Computed values

r2SCAN+rVV10 predicts that Cs2KYBr6 (Fm-3m) has a density ρ of 3.68 g/cm³ and a cohesion energy of 3.68 eV atom⁻¹.

LDA gives Cd1 O3 Pb1 (R-3c) a calculated bandgap of 0.00 eV.

r2SCAN+rVV10 predicts that Be1 Bi1 Cl5 (C2/m) has a density ρ of 3.41 g/cm³, an E$_{hull}$ (compound itself excluded from the hull) of 60 meV atom⁻¹ and a cohesion energy of 3.22 eV atom⁻¹.

r2SCAN+rVV10 gives BaP3 (C2/m) a formation energy from the elements of -0.82 eV atom⁻¹.

PBE+U predicts that Cl4 Sn1 V1 (I2$_1$2$_1$2$_1$) has a density ρ of 2.82 g/cm³.

Measurements on Si3N4 (P63/m) find a density of 3200 kg/m³ (β). Measurements on Si3N4 (hexagonal) find a cohesive energy of 5.93 eV per atom (atomization energy from thermochemical data at 298 K). r²SCAN gives beta-trisilicon tetranitride (P6$_3$/m) a density ρ of 3.20 g/cm³, an E$_{hull}$ (compound itself excluded from the hull) of -500 meV atom⁻¹ and a cohesion energy of 6.02 eV atom⁻¹.

PET-MAD-S 1.6+D3(BJ) (machine-learned potential) predicts that a two-dimensional crystal of Mo1 Se1 Te1 (C2/m) (thickness of 2 layers) has a cleavage energy of 0.46 J/m².

r2SCAN+U predicts that Cs1 Fe1 K2 O4 (I-42m) (remark: the magnetic order is undecided) has a largest local moment of 2.37 μ_B, a magnetisation μ$_{0M}$ of 0.00 T and a min(E$_{non}$-FM) − E$_{FM}$ of -0.8 meV per magnetic atom.

LDA gives ordered Ge$_{0.5}$Sn$_{0.5}$O$_2$ (C2) a conduction-band effective mass of 0.49 m_0.

revPBE+D3(BJ) gives Al3 P1 Sb2 (I-4m2) a conduction-band effective mass of 0.18 m_0.

rev-vdW-DF2 predicts that NaOs2O2Br6 (Immm) has a density ρ of 5.96 g/cm³, an E$_{hull}$ (compound itself excluded from the hull) of -18 meV atom⁻¹ and a total density of states (TDOS) at E$_F$ of 0.61 per eV per atom.

r2SCAN+U gives Co1 F6 Nb1 (P-1) a K$_0$ of 19 GPa.

Measurements on Mg (hcp, P63/mmc) at ambient pressure find a resistivity of 4.46 μΩ cm (293 K). r²SCAN predicts that hexagonal close-packed magnesium metal (at 6 GPa) has a resistivity ρ at 300 K of 3.4 μΩ-cm.

In experiments on MgAl2S4 (Pnma), the band gap is 4.33 eV (single crystal, 13 K, optical absorption). HSE gives magnesium thioaluminate (Pmn2$_1$) a calculated direct band gap of 4.27 eV.

PBE+D3(BJ) gives ordered Sn$_{0.5}$Ge$_{0.5}$Se$_2$ (P2/m) ([001] axis strained by +2%, remaining dimensions unchanged) (remark: doubtful) a D(E) averaged from about 0.2 eV below to about 0.2 eV above E$_F$ of 0.139 states/eV per atom.

HSE predicts that Br2 Ce1 Fr2 I4 (I4/mmm) has a calculated direct band gap of 1.91 eV.